First-principles data

GaZn₃Ba₂Ge₄ (P4̄m2); DFT-r2SCAN; shear modulus 37.5 GPa; Young's modulus 92.9 GPa; Poisson ratio 0.24; density 6.31 g/cm³; hydrostatic bulk modulus 59.7 GPa; universal anisotropy index 0.64
Ba2Pd6ZnSn (C2/m); DFT-r2SCAN; energy of formation -0.58 eV per atom
TiCrSi (Pnma); DFT-r2SCAN; states at the Fermi level 0.52 per eV per atom
MnRu4Ge3 (I4/mmm); DFT-PBEsol; density of states within about 0.4 eV of the Fermi level 0.470 states/eV per atom; shear modulus (Hill average) 94.89 GPa; Young's modulus (Hill average) 251.9 GPa; largest spin moment on one atom 3.042 μB; Poisson's ratio (Hill average) 0.327; longitudinal speed of sound in a polycrystal 5.909 km/s
Pt₄Ni₃Mo₂ (C2/m); DFT-r2SCAN; reflectance (450 nm) 70 %; reflectance (550 nm) 68 %; reflectance (633 nm) 65 %; reflectance (650 nm) 65 %
Sc₂CSb (P6₃/mmc), (101̄0) face; DFT-r2SCAN; surface energy 1.09 J/m²
SnO₂ (I4̄); DFT-PBEsol; volume 23.0 Å³ per atom [experiment: SnO2 (P42/mnm): volume 11.91 Å³/atom (diffraction)]
MoPr₂B₂O₉ (P1̄), point defect Hᵢ, in the growth that favours it most; r2SCAN with HSE06 band edges (remark: further charges may be stable); formation energy with Fermi level in mid gap 0.14 eV
ZrCuSiAs-type LaZnAsO (P4/nmm); DFT-r2SCAN; calculated band gap 0.88 eV [experiment: band gap 1.5 eV (tetragonal ZrCuSiAs-type, quoted from earlier work)]
GaNbSi (Fdd2); r2SCAN+D4; density 6.86 g/cm³; energy above competing phases 98 meV/atom; states at Fermi level 0.30 per eV per atom
Pt₂Pd₃Fe (P2₁/m); DFT-r2SCAN; calculated band gap 0.00 eV
ZrMnCuS₄ (Imma), at 300 K; DFT-r2SCAN; median free path (heat carriers) 48 nm; median speed (heat carriers) 2.8 km/s; median lifetime (heat carriers) 17 ps
Ga2SbS4 (P4/nnc), holes; HSE06+SOC; highest power factor over relaxation time (300 K) 9.4 ×10¹⁰ W/(m K² s); highest power factor over relaxation time (600 K) 14 ×10¹⁰ W/(m K² s); highest power factor over relaxation time (900 K) 16 ×10¹⁰ W/(m K² s)
CuC₄ONH₇Cl (C2/m), (110) face, top layer O, then H; r2SCAN+rVV10; outer atoms move out from slab middle (O) 0.02 Å
HgNa₃K₃F₈ (R3̄m); DFT-r2SCAN; mean electron mass 0.91 electron masses
cubic double perovskite CuBiCs₂Br₆; r2SCAN+rVV10; distance to the next valence band 0.27 eV